{"formula": "tetragonal potassium copper gold chloride K2CuAuCl6", "sg": "I4/mmm", "xc": "AM05", "remark": "doubtful: the result may owe much to the strain of another method's geometry", "calculated VBM–CBM gap [eV]": 0.63}
{"formula": "VS", "sg": "P63mc", "case": "spins up-up-down-down", "xc": "SOGGA", "calculated VBM–CBM gap [eV]": 0.00}
{"formula": "orthorhombic manganese vanadium oxide MnVO4", "sg": "Imma", "xc": "hybrid DFT (HSE06)", "calculated VBM–CBM gap [eV]": 2.82}
{"formula": "RbAcSiTe4", "sg": "P21/m", "xc": "r2SCAN+rVV10", "calculated VBM–CBM gap [eV]": 1.34}
{"formula": "orthorhombic silver tantalum fluoride Ag5Ta3F20", "sg": "Cmm2", "xc": "hybrid DFT (HSE06)", "calculated VBM–CBM gap [eV]": 3.57}
{"formula": "NiCu3InBi", "sg": "P3m1", "xc": "DFT (LDA)", "calculated VBM–CBM gap [eV]": 0.00}
{"formula": "cubic TaCoRuSn intermetallic", "sg": "F-43m", "xc": "hybrid DFT (HSE06)", "calculated VBM–CBM gap [eV]": 0.88}
{"formula": "calcium ferrite-type Al2CaO4", "xc": "hybrid DFT (HSE06)", "calculated VBM–CBM gap [eV]": 6.75}
{"formula": "rhombohedral C5P4", "sg": "R3c", "case": "at 1 GPa", "xc": "HSE06+D3(BJ)", "calculated VBM–CBM gap [eV]": 3.07}
{"formula": "hexagonal zinc indium gallium oxide Zn4InGaO7", "sg": "P63/mmc", "case": "ε_[1-100] = +3%, uniaxial", "xc": "RS-DDH", "calculated VBM–CBM gap [eV]": 3.33, "measured": "Zn4InGaO7 (amorphous): optical gap 2.85 eV (298 K, nominal target composition, film Zn content differs, Tauc plot)"}
{"formula": "orthorhombic RuAl2 intermetallic", "sg": "Fddd", "case": "-2% equibiaxial strain in (001)", "xc": "hybrid DFT (HSE06)", "calculated VBM–CBM gap [eV]": 0.45, "measured": "unstrained RuAl2 (Fddd): band gap 0.3 eV (polycrystal, 95% dense, Arrhenius fit of resistivity above 500 K)"}
{"formula": "PdSe2", "sg": "C2/m", "xc": "hybrid DFT (HSE06)", "calculated VBM–CBM gap [eV]": 0.00, "measured": "PdSe2 (layered pentagonal, Pbca): band gap 0.5 eV (optical transmission and reflection)"}
{"formula": "AgHg2GaSe4", "sg": "I-42m", "xc": "DFT (r2SCAN)", "calculated VBM–CBM gap [eV]": 0.00}
{"formula": "monoclinic lanthanum chromium americium oxide La3Cr4AmO12", "sg": "Pm", "xc": "hybrid DFT (HSE06)", "calculated VBM–CBM gap [eV]": 3.07}
{"formula": "tetragonal europium ruthenium germanide EuRuGe", "sg": "P4/nmm", "xc": "hybrid DFT (HSE06)", "calculated VBM–CBM gap [eV]": 0.00}
{"formula": "monoclinic strontium uranium plutonium nitride Sr2UPuN4", "sg": "P2/m", "xc": "hybrid DFT (HSE06)", "calculated VBM–CBM gap [eV]": 0.33}
{"formula": "monoclinic NpLiClF4", "sg": "C2/m", "xc": "r2SCAN+U", "calculated VBM–CBM gap [eV]": 2.20}
{"formula": "rhombohedral Nb2ZrSi2C5", "sg": "R3m", "xc": "hybrid DFT (HSE06)", "calculated VBM–CBM gap [eV]": 0.00}
{"formula": "triclinic lithium platinum oxide Li5PtO4", "sg": "P-1", "xc": "DFT (r2SCAN)", "calculated VBM–CBM gap [eV]": 0.26}
{"formula": "cubic uranium oxide UO3", "sg": "Pm-3m", "xc": "LDA+U", "calculated VBM–CBM gap [eV]": 2.21, "measured": "band gap 2.17 eV (experimental value quoted from Idriss)"}
{"formula": "monoclinic scandium titanium oxide Sc2TiO5", "sg": "C2/c", "xc": "hybrid DFT (HSE06)", "calculated VBM–CBM gap [eV]": 4.66}
{"formula": "tetragonal calcium tin telluride CaSn4Te5", "sg": "I4/mmm", "xc": "hybrid DFT (HSE06)", "calculated VBM–CBM gap [eV]": 0.56}
{"formula": "orthorhombic CdMgSi2As4", "sg": "Fmm2", "xc": "evGW@r2SCAN", "calculated VBM–CBM gap [eV]": 0.64}
{"formula": "monoclinic MoCs8As14O4", "sg": "C2", "xc": "hybrid DFT (HSE06)", "calculated VBM–CBM gap [eV]": 2.10}